DFT results

- orthorhombic Al3YSrO7 (Cmm2), site: Sr: an estimate of Ce³⁺'s light (r²SCAN+U ΔSCF and a learned potential's force constants, scaled to measurement) predicted energy of the 5d–4f luminescence of Ce³⁺ 3.29 eV
- tetragonal AlSr2BaO4F (I4/mcm): an estimate of Ce³⁺'s light (PBEsol ΔSCF and a learned potential's force constants, scaled to measurement) predicted energy of the 5d–4f luminescence of Ce³⁺ 3.22 eV